crystal  space group  method  energy of formation [eV per atom]  expt.
Pt6Ga2Al7  R-3  LDA  -0.93  -
Ca3Cr2O6  C2/m  r²SCAN+U  -2.81  -
B$_3$Cs$_4$GaSe$_{12}$  P1  GGA-PBE  -0.64  -
IrSi$_2$  Fm-3m  r²SCAN  -0.53  -
HoCdIO6  P-31c  GGA-PBE  -1.38  -
AsGe$_4$SbTe$_4$  R-3m  r²SCAN+rVV10  0.02  -
C$_4$NbTa$_3$  I4/mmm  PET-OMAD-S (machine-learned potential)  -0.68  -
Rb$_2$S$_2$TeTi  C2/m  HSEsol  -1.34  -
Li3Tl2CuFe2Se6  P2  r²SCAN  -0.71  -
D019 Al$_3$Y  -  r²SCAN  -0.47  formation enthalpy = -186 kJ/mol, or -0.481 eV per atom (at 298 K, by high-temperature Calvet calorimetry)
AsRbSn  P6$_3$mc  GGA-PBE  -0.38  -
CrB-type ScSi  Cmcm  PET-OMAD-S (machine-learned potential)  -0.91  -
ScCu2  I4/mmm  GGA-PBEsol  -0.25  -
Cu$_3$K$_4$O$_6$  C2/m  r²SCAN  -1.20  -
WCo2Ag  P4/mmm  r²SCAN  0.65  -
FeTi3S6  P-31c  r²SCAN  -1.40  -